DFT (r2SCAN) gives ScFe2Ge2 (Pbcm, No. 57) an average electron effective mass of 2.00 m₀.
DFT (r2SCAN) gives MgAu2Zn2Ga2 (C2/m, No. 12) a minimum Au–Ga interatomic distance of 2.55 angstrom, a minimum Au–Zn interatomic distance of 2.61 angstrom and a minimum Mg–Zn interatomic distance of 2.89 angstrom.
DFT (r2SCAN) predicts that HfRu4Zn2Ge (P4/mmm) has a σ_abs/V for a small spherical nanoparticle in water at λ = 400–700 nm of 14 μm²/μm³ and a σ_abs/V for a small spherical nanoparticle in water at λ = 700–1350 nm of 7.3 μm²/μm³.
hybrid DFT (HSE06) predicts that an oxygen atom occupying a phosphorus lattice site in BaCaMgSbP (Cmc21, No. 36) has a charge-state transition level (+/0) referenced to the VBM of 0.97 eV and a charge-state transition level (+/0) under the CBM of 0.33 eV.
a model fitted to full electron-phonon transport (PBEsol, on bands fitted to HSE06's, with spin-orbit coupling) gives Mg2CdSe3 (Cmc21, No. 36) (carriers: holes) a maximum p-type power factor (direction-averaged, from a model fitted to full matrix elements) of 6.6 μW/(cm K²).
DFT (r2SCAN) gives TiV2CN2 (Cm, No. 8) an E_form of -1.03 eV/atom.
DFT (r2SCAN) predicts that hexagonal gadolinium oxide has a calculated electronic band gap of 4.12 eV. Experimentally, Gd2O3 (Ia-3) has a band gap of 5.4 eV (at an unstated temperature).
DFT (r2SCAN) gives PdPtCuIn (F-43m) an interband contribution to ε_2 at 0.5 eV of 63, an interband contribution to ε_2 at 0.75 eV of 16, an interband contribution to ε_2 at 1 eV of 7.1, an interband contribution to ε_2 at 1.25 eV of 7.1, an interband contribution to ε_2 at 1.5 eV of 12 and an interband contribution to ε_2 at 2 eV of 11.